First-principles data

Within r2SCAN+rVV10, tetragonal CoBe₃ (space group No. 139) is found to have an energy released on reaction with solid magnesium of 0.00 eV per Mg atom and a weight gain in the first step of magnesium uptake of 0.0 %. Within DFT-r2SCAN, orthorhombic MnFe₂Sn₃ (space group No. 65) is found to have a bulk modulus of 67 GPa. Within derived from a search for surface states (r2SCAN), orthorhombic Ba₄Lu₆O₁₃ (space group No. 45) (remark: may differ on a face or cut of like energy) is found to have a semilocal Eg(surface)/Eg(bulk) of 95 %. Within mBEEF, NiAs-type vanadium monosulfide is found to have an electronic DOS in a window of about ±0.2 eV centered on the Fermi energy of 0.755 states/eV per atom and a ⟨vF⟩ of 3.589 10⁵ m/s. tetragonal La₂MgSb₂ (space group No. 127) was studied in r2SCAN+rVV10, where its optical dielectric constant (real part, 633 nm) equals 5.7 and its Im(ε) at 633 nm equals 18. Within DFT-r2SCAN, monoclinic Ni₈Pt₂Sn (space group No. 12) is found to have a distance between nearest nickel atoms of 2.47 Å, a minimum nickel–platinum bond distance d_min of 2.50 Å and a minimum nickel–tin bond distance d_min of 2.59 Å. Within DFT-r2SCAN, tetragonal La₂NiCu₃Ga₄ (space group No. 115) is found to have a number of electrons in occupied 3d states per Cu atom of 9.7, an occupied Cu 3d band centre relative to EF of -3.33 eV, a number of electrons in occupied 4s states per Ga atom of 1.2, an occupied Ga 4s band centre relative to EF of -6.37 eV, a number of electrons in occupied 4p states per Ga atom of 2.4 and an occupied Ga 4p band centre relative to EF of -2.54 eV. orthorhombic Y₄PtAl₃ (space group No. 25) (-3% (010) biaxial strain) was studied in MACE-MPA-0 (machine-learned potential), where its V/N equals 23.4 Å³/atom. Within DFT-r2SCAN, tetragonal manganese orthotitanate(001) (space group No. 95) is found to have a r2SCAN-calculated energy of nondissociative adsorption of CH₄ of -0.11 eV. trigonal RbKHgF₆ (space group No. 156) was studied in DFT-r2SCAN, where its electron density-of-states effective mass equals 11 m_0, its effective density of states in the conduction band at 300 K equals 9.1e+20 per cm³, its energy of the next same-spin conduction band above the lowest conduction band equals 0.06 eV, its mh equals 6.6 m_0, its density of states effective mass of holes equals 11 m_0 and its Nv at 300 K equals 9.3e+20 per cm³. Within DFT-PBEsol, WPtGe (space group P4/nmm) is found to have a frequency of the lowest Γ-point optical mode (negative values denote imaginary frequencies) of 28.72 cm⁻¹. Within DFT-r2SCAN, monoclinic Mn₂HfTe₄ (space group No. 12) is found to have an antiferromagnetic transition temperature of 148 K, a mean-field critical temperature of 262 K, a Weiss temperature of -380 K, a spin-wave bandwidth of 28 meV and a maximum magnon propagation speed of 15 km/s. Within DFT-r2SCAN, rhombohedral LaGaF₆ (space group No. 166) is found to have a theoretical minimum direct band gap of 5.83 eV. The (10-11) surface of ZrTaC2 (space group P63/mmc) was studied in DFT-r2SCAN, where its workfunction equals 3.80 eV. YMnGe2 (space group Cmmm) was studied in DFT-r2SCAN, where its spontaneous magnetization equals 0.54 T and its electron spin polarisation at εF equals 16 %. Within DFT-PBEsol, cubic NbVMo₂ (space group No. 225) is found to have a frequency of the lowest Γ-point optical mode (negative values denote imaginary frequencies) of 206.8 cm⁻¹, an electron-phonon coupling strength λ of 0.307 and an electronic mean free path ℓ at 300 K of 12.34 nm. Within r2SCAN+rVV10, monoclinic C₁₁H₈O₃ (space group No. 15) is found to have a V/N of 9.6 Å³/atom. In the lab, it shows a volume of 10.23 Å³/atom (291 K, diffraction). Within r2SCAN+rVV10, Au(111)/Ca₃VN₃(010) is found to have a smallest cross-interface atomic separation of 3.05 Å and an interfacial dipole energy of 2.88 eV. Within DFT-PBEsol, ScHfAl (space group P4/nmm) (remark: without LO-TO splitting) is found to have a maximum zone-center phonon frequency (no LO-TO splitting) of 274 cm⁻¹. Within DFT-r2SCAN, Ba2PtO3 (space group Immm) is found to have an electric field gradient Vzz at Ba of -5.52 ×10²¹ V/m², a η of the EFG at Ba of 0.04, a magnitude of e²qQ/h at the Ba site of 31.5 MHz and a position of the highest-frequency peak in the barium NQR spectrum of 15.7 MHz. Within DFT-HSE06, orthorhombic CaGaAl₂ (space group No. 62) is found to have a theoretical band gap of 0.00 eV. Within DFT-r2SCAN, cubic LaIrF₆ (space group No. 225) (remark: has imaginary modes; without LO-TO splitting) is found to have a maximum zone-center phonon frequency (no LO-TO splitting) of 635 cm⁻¹. Within r2SCAN+rVV10, triclinic Sr₁₇Ta₁₀S₄₂ (space group No. 1) is found to have a formation energy relative to the convex hull of 0.0 meV/atom, a cohesive energy of 5.37 eV/atom, a ρ_calc of 4.35 g/cc and a formation energy with SOC of -1.808 eV/atom. Al-site Cd (next to 1 C and 3 N) in rhombohedral Al₆C₃N₂ (space group No. 166) (1-in-18 replacement) was studied in DFT-HSE06, where its theoretical width of the largest electronic gap close to EF equals 1.106 eV and its theoretical energy gap between occupied and unoccupied states equals 0.000 eV. Within DFT-r2SCAN, monoclinic ordered Pt₂Sn₀.₅Ge₀.₅ (space group No. 15) is found to have a V/N of 17.6 Å³/atom. The Mössbauer signal from 193Ir nuclei in tetragonal Y₂Ir₃CuSi₄ (space group No. 115) was studied in DFT-r2SCAN, where its average isomer shift relative to Ir metal equals 1.12 mm/s. cubic zirconium dodecaboride (space group No. 225) (T = 300 K) was studied in DFT-r2SCAN, where its frequency at 50% cumulative lattice thermal conductivity equals 277 cm⁻¹ and its frequency at 90% cumulative lattice thermal conductivity equals 586 cm⁻¹. B₂O₃-Li₂O-Al₂O₃ glass (molar ratio 37:32:31) was studied in DFT-r2SCAN (remark: a learned potential made the glass), where its static k value equals 6.308. a CuAl contact to AlGaN₂(0001) was studied in r2SCAN with HSE06 band edges (remark: this method failed its lab check), where its n-type SBH equals 1.06 eV and its p-type SBH equals 3.12 eV. orthorhombic SrAgGa₂Sn (space group No. 44) was studied in MGGAC, where its electronic DOS in a window of about ±0.2 eV centered on the Fermi energy equals 0.311 states/eV per atom. Within DFT-r2SCAN, orthorhombic SrScCmO₄ (space group No. 36) is found to have a Cm spin moment magnitude (with SOC) of 6.10 Bohr magnetons. Within r2SCAN+rVV10, triclinic C₁₁H₁₂ClN₃O (space group No. 2) is found to have a hole effective mass at 4° from [011̄] of 4.5 m_0 and a hole effective mass at 5° from the a* axis of 33 m_0.